Simulation summary

When rhombohedral MnCu2TeO6 (R3, rhombohedral) is calculated with MACE-MPA-0 (machine-learned potential), the C44 is 12.62 GPa, the ν_VRH is 0.437, the polycrystalline longitudinal elastic wave velocity v_l is 5.396 km/s, the polycrystalline shear wave velocity is 1.807 km/s and the Θ_D (elastic) is 272.2 K.
When AgCo7 (P4/mmm) is calculated with SevenNet-l3i5 (machine-learned potential), the C44 is 106.6 GPa, the ν_VRH is 0.327, the polycrystalline longitudinal elastic wave velocity v_l is 5.352 km/s, the polycrystalline shear wave velocity is 2.712 km/s and the Θ_D (elastic) is 397.7 K.
We ran GFN1-xTB (tight binding) on rhombohedral Pb3MgSe4 (R-3m, rhombohedral) and found that its C44 is 50.67 GPa, its ν_VRH is 0.329, its polycrystalline longitudinal elastic wave velocity v_l is 3.880 km/s, its polycrystalline shear wave velocity is 1.957 km/s and its Θ_D (elastic) is 225.0 K.
When hexagonal Zr2PtPdGa2 (P-6m2, hexagonal) is calculated with SevenNet-l3i5 (machine-learned potential), the C44 is 21.22 GPa, the ν_VRH is 0.402, the polycrystalline longitudinal elastic wave velocity v_l is 4.185 km/s, the polycrystalline shear wave velocity is 1.695 km/s and the Θ_D (elastic) is 219.7 K.
When hexagonal TaSnSe2 (P-6m2, hexagonal) is calculated with PET-MAD-S 1.6 (machine-learned potential), the C44 is 7.00 GPa and the ν_VRH is 0.323.
We ran PET-OMat-S (machine-learned potential) on UPdAs2 (P4/nmm) and found that its C44 is 59.02 GPa, its ν_VRH is 0.289, its polycrystalline longitudinal elastic wave velocity v_l is 4.108 km/s, its polycrystalline shear wave velocity is 2.239 km/s and its Θ_D (elastic) is 278.8 K.
We ran PET-OMat-S (machine-learned potential) on rhombohedral SrNi3 (R-3m, rhombohedral) and found that its C44 is 15.41 GPa, its highest Γ-point phonon frequency of the simulation cell is 272.8 cm-1, its ν_VRH is 0.292, its polycrystalline longitudinal elastic wave velocity v_l is 4.481 km/s, its polycrystalline shear wave velocity is 2.429 km/s and its Θ_D (elastic) is 306.8 K.
We ran MACE-MPA-0 (machine-learned potential) on tetragonal TiCuSn4 (P4/mcc, tetragonal) and found that its C44 is 4.61 GPa, its ν_VRH is 0.406, its polycrystalline longitudinal elastic wave velocity v_l is 3.416 km/s, its polycrystalline shear wave velocity is 1.360 km/s and its Θ_D (elastic) is 165.3 K.
When tetragonal NaZnBiSb (I4/mmm, tetragonal) is calculated with PET-OMat-S (machine-learned potential), the C44 is 2.23 GPa, the ν_VRH is 0.354, the polycrystalline longitudinal elastic wave velocity v_l is 2.317 km/s, the polycrystalline shear wave velocity is 1.101 km/s and the Θ_D (elastic) is 121.4 K.
We ran PET-OMat-S (machine-learned potential) on hexagonal HfIrGe (P63mc, hexagonal) and found that its C44 is 47.92 GPa, its ν_VRH is 0.356, its polycrystalline longitudinal elastic wave velocity v_l is 3.963 km/s, its polycrystalline shear wave velocity is 1.871 km/s and its Θ_D (elastic) is 242.1 K. As measured, HfIrGe (Pnma) has a Debye temperature of 301 K (polycrystal, calorimetric, T^3 term of low-temperature specific heat).
We ran PET-OMat-S (machine-learned potential) on tetragonal ZnTl2 (I4/mcm, tetragonal) and found that its C44 is 9.03 GPa, its ν_VRH is 0.359, its polycrystalline longitudinal elastic wave velocity v_l is 2.057 km/s, its polycrystalline shear wave velocity is 0.964 km/s and its Θ_D (elastic) is 109.0 K.
When tetragonal La2Co3CuAs4 (P-4m2, tetragonal) is calculated with PET-OMat-S (machine-learned potential), the C44 is 69.25 GPa and the ν_VRH is 0.285.
We ran PET-OMat-S (machine-learned potential) on trigonal K2GaO2F (P-3m1, trigonal) and found that its C44 is 41.54 GPa, its ν_VRH is 0.323, its polycrystalline longitudinal elastic wave velocity v_l is 5.527 km/s, its polycrystalline shear wave velocity is 2.827 km/s and its Θ_D (elastic) is 389.5 K.
We ran PET-OMAD-S (machine-learned potential) on rhombohedral Nb3WO6 (R3, rhombohedral) and found that its C44 is 170.8 GPa, its ν_VRH is 0.325, its polycrystalline longitudinal elastic wave velocity v_l is 6.745 km/s, its polycrystalline shear wave velocity is 3.436 km/s and its Θ_D (elastic) is 513.5 K.
When rhombohedral Hf3ZrFe8 (R3m, rhombohedral) is calculated with PET-OMat-S (machine-learned potential), the C44 is 61.03 GPa, the ν_VRH is 0.259, the polycrystalline longitudinal elastic wave velocity v_l is 4.363 km/s, the polycrystalline shear wave velocity is 2.488 km/s and the Θ_D (elastic) is 340.8 K.
We ran PET-OMat-S (machine-learned potential) on tetragonal LaScSe2 (P4/mmm, tetragonal) and found that its C44 is 7.13 GPa and its ν_VRH is 0.356.
We ran MACE-MPA-0 (machine-learned potential) on TaRu5Si4 (P4/mmm) and found that its C44 is 76.64 GPa, its ν_VRH is 0.336, its polycrystalline longitudinal elastic wave velocity v_l is 6.532 km/s, its polycrystalline shear wave velocity is 3.249 km/s and its Θ_D (elastic) is 457.9 K.
We ran PET-OMat-S (machine-learned potential) on HfZr3Cu2 (P4mm) and found that its C44 is 59.44 GPa, its ν_VRH is 0.313, its polycrystalline longitudinal elastic wave velocity v_l is 4.433 km/s, its polycrystalline shear wave velocity is 2.313 km/s and its Θ_D (elastic) is 287.6 K.
When tetragonal Hf5CuZn4 (P4/mmm, tetragonal) is calculated with MACE-MPA-0 (machine-learned potential), the C44 is 81.86 GPa, the ν_VRH is 0.310, the polycrystalline longitudinal elastic wave velocity v_l is 3.907 km/s, the polycrystalline shear wave velocity is 2.050 km/s and the Θ_D (elastic) is 262.0 K.
We ran PET-OMat-S (machine-learned potential) on Zr4W (I4/m) and found that its C44 is 19.59 GPa, its ν_VRH is 0.375, its polycrystalline longitudinal elastic wave velocity v_l is 3.766 km/s, its polycrystalline shear wave velocity is 1.684 km/s and its Θ_D (elastic) is 202.9 K.
We ran HSE06 on cubic Cs2SnF6 (Fm-3m, cubic) and found that its C44 is 4.84 GPa and its ν_VRH is 0.322.
We ran PET-OMat-S (machine-learned potential) on tetragonal CoNi5Al2 (I4/mmm, tetragonal) and found that its C44 is 119.5 GPa, its ν_VRH is 0.311, its polycrystalline longitudinal elastic wave velocity v_l is 6.146 km/s, its polycrystalline shear wave velocity is 3.218 km/s and its Θ_D (elastic) is 478.1 K.
We ran LDA on rhombohedral SnNBr (R-3m, rhombohedral) (remark: doubtful: the cell is unstable against strain in DFT) and found that its C44 is 10.02 GPa and its ν_VRH is 0.409.
We ran MACE-MPA-0 (machine-learned potential) on tetragonal HfNi5Al4 (P4/mmm, tetragonal) and found that its C44 is 94.28 GPa, its ν_VRH is 0.320, its polycrystalline longitudinal elastic wave velocity v_l is 5.769 km/s, its polycrystalline shear wave velocity is 2.967 km/s and its Θ_D (elastic) is 423.0 K.
We ran EAM (force field) on trigonal Al3CoNi (P3m1, trigonal) and found that its C44 is 23.25 GPa, its ν_VRH is 0.402, its polycrystalline longitudinal elastic wave velocity v_l is 5.142 km/s, its polycrystalline shear wave velocity is 2.082 km/s and its Θ_D (elastic) is 280.8 K.
When trigonal InAl2NAs2 (P3m1, trigonal) is calculated with PBEsol, the C44 is 31.56 GPa, the ν_VRH is 0.302, the calculated Vickers hardness (empirical relation) is 5.683 GPa, the polycrystalline longitudinal elastic wave velocity v_l is 5.374 km/s, the polycrystalline shear wave velocity is 2.862 km/s and the Θ_D (elastic) is 350.5 K.
When tetragonal MnNiAl (P4/nmm, tetragonal) is calculated with PET-OMat-S (machine-learned potential), the C44 is 138.0 GPa, the ν_VRH is 0.284, the polycrystalline longitudinal elastic wave velocity v_l is 6.642 km/s, the polycrystalline shear wave velocity is 3.648 km/s and the Θ_D (elastic) is 535.1 K.
When rhombohedral CdGaSbTe (R3m, rhombohedral) is calculated with PET-OMAD-S (machine-learned potential), the C44 is 18.29 GPa, the ν_VRH is 0.284, the polycrystalline longitudinal elastic wave velocity v_l is 3.473 km/s, the polycrystalline shear wave velocity is 1.907 km/s and the Θ_D (elastic) is 200.9 K.
When rhombohedral PbCaS2 (R-3m, rhombohedral) is calculated with MACE-MPA-0 (machine-learned potential), the C44 is 41.50 GPa, the ν_VRH is 0.252, the polycrystalline longitudinal elastic wave velocity v_l is 4.363 km/s, the polycrystalline shear wave velocity is 2.514 km/s and the Θ_D (elastic) is 282.9 K.
When rhombohedral In5N4As (R3m, rhombohedral) is calculated with MACE-MPA-0 (machine-learned potential), the C44 is 28.27 GPa, the ν_VRH is 0.339, the calculated Vickers hardness (empirical relation) is 5.018 GPa, the polycrystalline longitudinal elastic wave velocity v_l is 4.619 km/s, the polycrystalline shear wave velocity is 2.282 km/s and the Θ_D (elastic) is 289.2 K.
When tetragonal CoIn2 (I4/mcm, tetragonal) is calculated with PBEsol, the C44 is 43.08 GPa, the ν_VRH is 0.166, the polycrystalline longitudinal elastic wave velocity v_l is 3.631 km/s, the polycrystalline shear wave velocity is 2.299 km/s and the Θ_D (elastic) is 286.0 K.
When Co4Ga3Pb (R-3m) is calculated with MACE-MPA-0 (machine-learned potential), the C44 is 30.20 GPa, the ν_VRH is 0.350, the polycrystalline longitudinal elastic wave velocity v_l is 4.046 km/s, the polycrystalline shear wave velocity is 1.942 km/s and the Θ_D (elastic) is 270.6 K.